Formula & Space group & Functional & Computed minimum vertical gap between the valence and conduction bands [eV] & measured \\
\hline
V2O5 & P4/n, no. 85 & HSE06 & 2.56 & V2O5 (Pmmn): smallest direct gap = 2.3 eV (powder, diffuse reflectance) \\
Cs2KBiCl6 & Fm-3m, no. 225 & HSE06 & 4.99 & optical gap = 3.35 eV (powder, diffuse reflectance) \\